formula	symmetry	case	method	remark	result	experiment
PdCoO2 (01-15) [R-3m] on a GeAsSe (001) [Pnna] substrate	-	-	r²SCAN+rVV10	this method failed a lab check: work of separation	work of separation 1.30 J/m²	-
Sr2HfPt4Ga3	P-4m2, no. 115	-	r2SCAN	-	interband ε2 (3 eV) 9.3; interband ε2 (5 eV) 6.8	-
BaAu2SiSe3S	P1, no. 1	conduction-band electrons	r²SCAN+SOC	-	highest power factor over relaxation time (300 K) 2.9 ×10¹⁰ W/(m K² s); highest power factor over relaxation time (600 K) 10 ×10¹⁰ W/(m K² s); highest power factor over relaxation time (900 K) 20 ×10¹⁰ W/(m K² s)	-
awaruite (FeNi3)	-	isolated V solute atom	r2SCAN	it replaces Fe; with a chemical potential of -0.51 eV for the replaced atom	heat of solution from its element -0.49 eV	-
C11H14AuCl4NOS	P-1, no. 2	-	r²SCAN+rVV10	-	formation energy -0.23 eV per atom	-
interface between W (110) and Nb-terminated Nb2AlC (0001)	-	-	r²SCAN+rVV10	-	work of separation 5.79 J/m²; work of adhesion (at most twice the metal's surface energy) 5.79 J/m²; contact angle 61.3 degrees; spacing 2.43 Å	-
Pd7Cu4Sn	P-3m1, no. 164	-	r2SCAN	-	absorption of a small sphere in water (400 to 700 nm) 22 μm²/μm³; absorption of a small sphere in water (700 to 1350 nm) 4.7 μm²/μm³	-
Ir6Sn5B2	P-62m, no. 189	-	r2SCAN	-	volume 16.5 Å³ per atom	volume 16.18 Å³/atom (diffraction)